Simulation summary

DFT-LDA run on zinc-blende CdTe (space group F-43m), +2% biaxial strain in the (001) plane finished: volume per atom = 33 Å^3/atom [measured: unstrained CdTe (F-43m): volume 34.01 Å³/atom (diffraction)]
r²SCAN run on NbP3O10 (space group P1) finished: volume per atom = 16 Å^3/atom
r2SCAN+U run on Mn2WF7 (space group C2) finished: volume per atom = 14 Å^3/atom
r²SCAN run on LiFeO2 (space group C2/c) finished: volume per atom = 9 Å^3/atom
PW91 run on wurtzite ZnS (space group P63mc) finished: volume per atom = 21 Å^3/atom [measured: volume 19.81 Å³/atom (diffraction)]
r²SCAN run on LiGd2S3 (space group C2/c) finished: volume per atom = 21 Å^3/atom
r²SCAN run on YPaIr2Ge4 (space group Immm) finished: volume per atom = 19 Å^3/atom
GGA-PBE run on NaOH (space group Pna21) finished: volume per atom = 12 Å^3/atom [measured: NaOH (P21/m): volume 10.98 Å³/atom (diffraction)]
r2SCAN+U run on TlBiFe2O5 (space group P4/mmm) finished: volume per atom = 13 Å^3/atom
HSE run on double perovskite Sr2InSbO6 finished: volume per atom = 13 Å^3/atom
r2SCAN+rVV10 run on TlScTe2 (space group R-3m) finished: volume per atom = 31 Å^3/atom
GGA-PBEsol run on δ-TiH2 finished: volume per atom = 7 Å^3/atom [measured: volume 7.25 Å³/atom (diffraction)]